{"formula": "Th2LaSb3Te", "sg": "Cc", "xc": "r²SCAN+rVV10", "heat of formation [eV per atom]": -1.3}
{"formula": "Ni(001) on MgTiO3(0001)", "xc": "r²SCAN+rVV10", "remark": "this method failed a lab check: a work of adhesion's change between two substrates", "interfacial cleavage energy [J m⁻²]": 1.00, "work of adhesion (limited to the metal's work of cohesion) [J m⁻²]": 1.00, "contact angle [°]": 131}
{"formula": "Yb7Ni4InGe12", "sg": "P4/m", "xc": "r²SCAN", "net spin magnetic moment including spin–orbit interaction [μB per formula unit]": 0.64}
{"formula": "zinc blende GaP", "case": "Zn atom occupying a Ga lattice site, in the growth regime where the defect forms most readily", "xc": "r²SCAN with HSE06 band edges", "defect formation energy at mid-gap [eV]": -0.16}
{"formula": "Ba2AgB2O6", "sg": "C2/m", "xc": "HSE", "max abs(m) in Ag atomic spheres [μ_B]": 0.45}
{"formula": "Lu2EuPo4", "sg": "P2/m", "xc": "r²SCAN+rVV10", "magnetization M [Bohr magnetons per atom]": 1.0}
{"formula": "NbPd4", "sg": "I4/m", "xc": "r²SCAN", "electron-phonon coupling strength": 0.29, "relative contribution of the three lowest phonon branches to λ [%]": 29, "Tc [K]": 0.00, "anisotropic Tc [K]": 0.00, "renormalized Sommerfeld coefficient γ0(1 + λep) [mJ/(K² mol of formula units)]": 9.4, "electronic density of states N(EF) for both spin directions [per eV per atom]": 0.62}
{"formula": "BaAgBi", "sg": "P63/mmc", "case": "-1.5% biaxial strain in the (11-20) plane", "xc": "GGA-PBEsol", "volume [Å3/atom]": 31, "lab value": "unstrained BaAgBi (P63/mmc): volume = 32.39 Å³/atom (diffraction)"}
{"formula": "MgLiNa2H5", "sg": "Cmc2_1", "xc": "r²SCAN with spin–orbit coupling", "SOC-induced valence-band spin splitting [meV]": 0.00, "SOC-induced conduction-band spin splitting [meV]": 0.00}
{"formula": "IrCr5", "sg": "Cmmm", "xc": "r²SCAN", "absorption cross section per particle volume (C_abs/V) for a small sphere immersed in water, 400 to 700 nm [μm²/μm³]": 10, "absorption cross section per particle volume (C_abs/V) for a small sphere immersed in water, 700 to 1350 nm [μm²/μm³]": 3.4}
{"formula": "TiSrTeO6", "sg": "P312", "xc": "r²SCAN", "rate of change of the band gap with pressure [meV/GPa]": 18.4, "calculated ∂Eg/∂(ln V) [eV]": -1.70, "calculated aV (lowest direct gap) [eV]": -0.94, "bulk modulus [GPa]": 92.7}
{"formula": "PdBa3As2", "sg": "Pnma", "xc": "r²SCAN+rVV10", "n(Ba 5p) per atom summed over filled states": 6.0, "DOS-weighted average of E − E_VBM over occupied Ba 5p states [eV]": -13.65, "n(Pd 4d) per atom summed over filled states": 9.6, "DOS-weighted average of E − E_VBM over occupied Pd 4d states [eV]": -2.53, "n(As 4s) per atom summed over filled states": 1.8, "DOS-weighted average of E − E_VBM over occupied As 4s states [eV]": -9.74}
{"formula": "PuLa3K4O8", "sg": "R-3m", "xc": "r²SCAN+U", "mean Bader basin volume V_Bader of K [Å^3]": 19.9, "mean Bader basin volume V_Bader of La [Å^3]": 19.3, "mean Bader basin volume V_Bader of Pu [Å^3]": 19.3, "mean Bader basin volume V_Bader of O [Å^3]": 17.0}
{"formula": "Bi2Ba3Se6", "sg": "C2/m", "case": "Se-site vacancy, Wyckoff site 4i, x = 0.19, y = 0, z = 0.25", "xc": "HSE", "remark": "further charges may be stable", "(2+/+) defect level above the top of the valence band [eV]": 1.24, "(2+/+) defect level below the bottom of the conduction band [eV]": 0.00, "(+/0) defect level above the top of the valence band [eV]": 1.24, "(+/0) defect level below the bottom of the conduction band [eV]": 0.00}
{"formula": "PtBa", "sg": "P6_3/mmc", "case": "negative charge carriers (e⁻)", "xc": "HSE06 with spin–orbit coupling", "maximum S²σ/τ at 300 K [×10¹⁰ W/(m K² s)]": 8.5, "maximum S²σ/τ at 600 K [×10¹⁰ W/(m K² s)]": 29, "maximum S²σ/τ at 900 K [×10¹⁰ W/(m K² s)]": 40}
{"formula": "VNO2F6", "sg": "Cmmm", "case": "P = 1 GPa", "xc": "optPBE-vdW", "softest optical mode frequency at q = 0 (negative if unstable) [cm⁻¹]": 30.23}
{"formula": "W2GdRbO8", "sg": "C2/c", "xc": "r²SCAN and HSE06", "static k value": 12}
{"formula": "rock salt MgO", "case": "Cl_i diffusion, q = -1", "xc": "r²SCAN", "remark": "this method missed its lab check", "migration energy for three-dimensional diffusion [eV]": 1.01}
{"formula": "CoGe", "sg": "P6_3/mmc", "case": "initial space group P63/mmc", "xc": "LDA", "remark": "doubtful: it includes the strain energy of another functional's geometry", "heat of formation [eV per atom]": -0.3}
{"formula": "CsCr(CO3)2", "sg": "R-3", "case": "at 300 K", "xc": "r²SCAN+U", "κL along a [W/m-K]": 4.2, "κL,b [W/m-K]": 4.2, "lattice thermal conductivity κl in the c direction [W/m-K]": 1.6}
{"formula": "YB4", "sg": "P4/mbm", "case": "(2 2 1) facet", "xc": "r²SCAN", "work function Φ [eV]": 4.0, "lab value": "YB4 (phase not stated): work function = 3.45 eV (1890 K, effective work function, approximate, thermionic emission)"}
{"formula": "VMnCo2", "sg": "Fm-3m", "xc": "r²SCAN", "magnetization M [Bohr magnetons per atom]": 1.5}
{"formula": "Co4Mn3Ge", "sg": "I4/mmm", "case": "biaxially strained by +1.6% in the (100) plane, cell otherwise fixed", "xc": "GGA-PBEsol", "softest optical mode frequency at q = 0 (negative if unstable) [cm⁻¹]": 161.3}
{"formula": "AuInGa2", "sg": "P4/mmm", "xc": "r²SCAN", "mass per unit volume [g/cm^3]": 9.514, "average distance from each atom to its closest neighbor [angstrom]": 2.886, "unit cell dimension a [angstrom]": 3.141, "unit-cell parameter c [angstrom]": 7.984, "average of the 13 shortest interatomic distances from the Ga site [angstrom]": 3.071}
{"formula": "orthorhombic LaYO3", "sg": "Pnma", "case": "O vacancy, site 8d at 0.19 0.57 0.69, in the growth that favours it most", "xc": "r²SCAN with HSE06 band edges", "remark": "further charges may be stable", "defect formation energy at mid-gap [eV]": -0.52}
{"formula": "PuSe2Cl4", "sg": "P-1", "xc": "r²SCAN+rVV10", "saturation magnetic polarisation Js [T]": 0.24, "DOS spin polarization at EF [%]": 76}
{"formula": "Fe2ZnF6", "sg": "P2_1/c", "xc": "r²SCAN+U", "largest sphere-integrated spin magnetisation [μ_B]": 3.44, "energy of the most stable non-altermagnetic spin configuration with respect to the most stable altermagnetic one [meV per magnetic atom]": -0.2}
{"formula": "Ga5ZnZr2", "sg": "I4/mmm", "case": "H interstitial defect", "xc": "r²SCAN", "single-atom hydrogen binding energy in the host [eV]": -0.72, "ΔV on adding one H atom [Å^3]": 4.9, "change in total magnetization of the cell upon insertion of one H atom [μ_B]": 0.00}
{"formula": "URbGeO5", "sg": "C2/c", "xc": "r²SCAN+U", "E above hull [meV atom⁻¹]": 32, "mass per unit volume [g/cm^3]": 5.98}
{"formula": "PaCeN2", "sg": "R-3m", "xc": "r²SCAN", "imaginary dielectric function ε2 (interband only) at 3 eV": 5.1, "imaginary dielectric function ε2 (interband only) at 5 eV": 6.6}
{"formula": "Zn3Se2Te", "sg": "I-4m2", "xc": "GGA-PBEsol", "softest optical mode frequency at q = 0 (negative if unstable) [cm⁻¹]": 48.86}
{"formula": "InAgCuPt", "sg": "F-43m", "xc": "r²SCAN", "mass per unit volume [g/cm^3]": 12.4}